Crystal	Space group	System	Functional	Remark	Cell volume per atom [Å³/atom]	experiment
CsKTcF₆	P3̄1c	-	r2SCAN	-	22.3	-
V2W2Mo3	C2/m	-0.75% biaxial strain in the (001) plane	r2SCAN	-	14.9	-
TiAlB₄	P6/mmm	superlattice period 2 + 2	LDA	-	8.2	-
La₃Ni₁₃B₂	P6/mmm	-	r2SCAN	-	13.3	-
La₂GaAlO₆	P2₁/c	-	HSE06	-	11.3	-
Y₂IrCuC	P4/mmm	-	r2SCAN	-	18.8	-
MnCoAl₂	Imma	-	r2SCAN	-	12.8	-
V2CrNi9	P4/mmm	-	r2SCAN	-	11.0	-
B1 TaC	-	+0.8% uniaxial deformation along [110]	BLYP	-	11.7	unstrained TaC (Fm-3m): volume 11.04 Å³/atom (diffraction)
Li₄InAsO₆	C2	-	r2SCAN	-	9.4	-
Nb₂Ni₄Al₃Ge₃	I4/mmm	-	MACE-MPA-0 (machine-learned potential)	-	13.7	-
In0.745Sb0.255P	F-43m	random alloy	r²SCAN+rVV10	The cell didn't keep the structure that is given, since its atoms moved up to 1.5 Å from their sites, so its values are those of a distorted form	25.7	-
BaYFe4O7	C2	-	r²SCAN+U	-	13.8	-
GaAlSb₂	R3m	+2.4% equibiaxial strain in (0001)	r2SCAN	-	30.3	-
AgBiSCl₂	Cmcm	-	LDA	-	22.3	volume 24.02 Å³/atom (diffraction)
CaAs₂P	P1̄	-	r2SCAN	-	22.4	-
MgAg₃In	P2₁/c	-	r2SCAN	-	18.9	-
MgTi₅	P6̄m2	-	EAM (force field)	-	18.6	-
TiCoPtAl	F4̄3m	+1.2% uniaxial deformation along [001]	PET-OMat-S (machine-learned potential)	-	14.2	-
ScPt2In	P4/mmm	-	HSE06	-	17.6	-
Ca₂LiO₂Br	R3̄m	-	r2SCAN	-	18.8	-
CrRhPt₂	P4/mmm	-	r2SCAN	-	14.3	-
TaSeS	R3m	-	r²SCAN+rVV10	-	20.9	-
CaIr₂Al₉	I4₁/amd	-	r2SCAN	-	16.5	-
Sc₃Si₅	P6̄2m	-	r2SCAN	-	16.7	-
CuTiTaO₅	P2₁	-	r2SCAN	-	13.7	-
NbV2RuN4	P3m1	-	PET-MAD-S 1.6 (machine-learned potential)	-	9.4	-
cubic CoO	Fm3̄m	-	r²SCAN+rVV10	-	9.4	volume 9.65 Å³/atom (diffraction)
V₅Ge	Cmmm	-	r2SCAN	-	13.4	-
TiBiS2	P-6m2	-	TM	-	21.4	-
TaPt	Cmcm	-	PBEsol	-	16.3	-
Mg2[B2O4(OH)](OH)	P21/c	-	r2SCAN	-	8.4	volume 8.50 Å³/atom (diffraction)